Calculated properties

Q: What does MS-PBEl give for KIrS2 (space group P-3m1)?
A: The calculated Eg is 1.57 eV.

Q: What does HSE06 give for LaLuCu2O2S2 (space group P4mm)?
A: The calculated Eg is 2.43 eV.

Q: What does r²SCAN+rVV10 give for α″-Cd3As2?
A: The calculated Eg is 0.00 eV.
In the lab, Cd3As2 (I41/acd) shows an optical gap of 0.2 eV (5 K, infrared reflectivity).

Q: What does HSE06 give for α-Zn3(PO4)2 (space group C2/c)?
A: The calculated Eg is 5.58 eV.

Task: estimate the HSE06 result for SrPuIrO6 (space group P-31c).
Answer: calculated Eg 1.27 eV

Q: What does r2SCAN give for TaWIr2 (space group Pmmm)?
A: The calculated Eg is 0.00 eV.

Task: estimate the r2SCAN result for SrPtAuAl2 (space group P4/nmm).
Answer: calculated Eg 0.00 eV

Task: estimate the HSE06 result for CsCdInTe3 (space group Cmcm).
Answer: calculated Eg 0.80 eV
Experiment gives CsCdInTe3 (monoclinic, C2/c) a band gap of 1.78 eV.

Q: What does HSE06 give for K2NaAsO4 (space group P21/m)?
A: The calculated Eg is 5.51 eV.

Task: estimate the HSE06 result for FePd6Pt (space group P4/mmm).
Answer: calculated Eg 0.00 eV

Q: What does r2SCAN give for Tl2MoO4 (space group C2)?
A: The calculated Eg is 3.51 eV.

Task: estimate the HSE06 result for chalcopyrite ZnSiP2.
Answer: calculated Eg 2.02 eV
Experimentally, ZnSiP2 (I-42d) has a band gap of 2.07 eV (experimental pseudodirect gap quoted from Landolt-Börnstein).